Calculations on Ba<sub>2</sub>EuO<sub>3</sub> (#63) with PBEsol yield a Hubbard-I f-to-conduction-band excitation energy of 1.1 eV.

Calculations on Ta<sub>2</sub>RuPdSn<sub>2</sub> (#122) with PBE yield a calculated VBM–CBM gap of 0.77 eV.

Calculations on a (110) slab of CsCl-type ScAg with PBE yield a vacuum work function of 3.60 eV.

Calculations on CoMnO(PO4) (C2/c) with a study of an altermagnet's splitting in HSE06 (with r2SCAN+rVV10's k-mesh correction) (remark: from a coarse k-mesh) yield a HSE06 mean altermagnetic band splitting of 0.061 eV.

Calculations on the (11-20) surface of Al2NP (P3m1) (5.2 Å film) with PBEsol+D3 yield a conduction band minimum below the vacuum level of 3.99 eV.

With vdW-DF, we obtain for antifluorite disodium sulfide ((001) plane strained biaxially by -2%) a calculated minimum direct band gap of 2.657 eV.

Calculations on CaMgMnBi<sub>2</sub> (#164) with HSE06 yield a V/N of 29.5 Å³/atom.

Calculations on CaPtP (#187) with PBEsol yield a mass density of 7.55 g/cm³ and a D(E<sub>F</sub>) of 0.42 per eV per atom.

Calculations on CsCeS<sub>2</sub> (#166) with r²SCAN yield a mass density of 4.36 g/cm³, an energy relative to competing phases of -156 meV per atom and a cohesive energy (E<sub>coh</sub>) of 4.77 eV per atom.

With r2SCAN+U, we obtain for KAu<sub>2</sub>CrF<sub>6</sub> (#162) a mass density of 4.80 g/cm³ and an energy relative to competing phases of 321 meV per atom.

With r2SCAN+U+rVV10, we obtain for MnNbBr<sub>6</sub> (#146) (remark: the magnetic order is undecided) a magnetic moment per atom of 0.75 μB/atom.

Calculations on chalcopyrite MgSnP<sub>2</sub> with mBJ yield a calculated offset of the smallest direct gap above E<sub>g</sub> from the modified Becke–Johnson (mBJ) potential of 0.00 eV.

With r²SCAN, we obtain for MgZn2Se3 (I-4m2) a mass density of 4.54 g/cm³, an energy relative to competing phases of 14 meV per atom and a cohesive energy (E<sub>coh</sub>) of 3.08 eV per atom.

Calculations on GeSiO4 (Cmmm) with LDA yield a calculated minimum direct band gap of 3.401 eV.

With PBEsol, we obtain for B2 CoAl (Pm-3m) a λ<sub>ep</sub> of 0.063 and an electron mean free path λ (300 K) of 63.95 nm.

With LDA, we obtain for fcc cobalt a N(E) within ~0.4 eV of E<sub>F</sub> of 1.295 states/eV per atom, a spin polarisation near the Fermi level of -38.09 %, a max. atomic spin moment m<sub>s</sub> of 1.571 μB, a Hill-averaged shear modulus G<sub>H</sub> of 122.7 GPa, a Hill-averaged Young's modulus of 319.9 GPa and an elastic stiffness c11 of 370.0 GPa. When it is measured, the Young's modulus is 199.7 GPa (β (fcc), 298 K) and the C11 is 225 GPa (298 K). When Co (P63/mmc) is measured, the shear modulus is 77 GPa (polycrystal, 298 K). When Co (cubic close-packed (fcc), nanocrystalline, Fm-3m) is measured, the ordered moment is 1.8 μB (film, 21.6 nm, for Co, 300 K, SQUID magnetometry).